Calculated properties

| Compound | Symmetry | System | Theory | Remark | Result | experimental value |
|---|---|---|---|---|---|---|
| As2S2Se | R3m, no. 160 | on the lattice of Sb2S2Se | r2SCAN+D3(BJ) | doubtful | directional harmonic mean hole mass ⟨1/mh*⟩⁻¹ 1.011 m₀ | - |
| MgMoTeO6 | P21212, no. 18 | - | r2SCAN+rVV10 | - | atomic volume 12.9 Å3/atom | volume 13.12 Å³/atom (296 K, diffraction) |
| ScTa2S4 | Imm2, no. 44 | - | r2SCAN meta-GGA | - | formation energy -1.48 eV atom⁻¹ | - |
| rock-salt InSe | - | +2.25% biaxial strain in the (001) plane | HSE06 hybrid DFT | - | lowest zone-centre optic mode frequency (negative when imaginary) 51.25 cm-1 | - |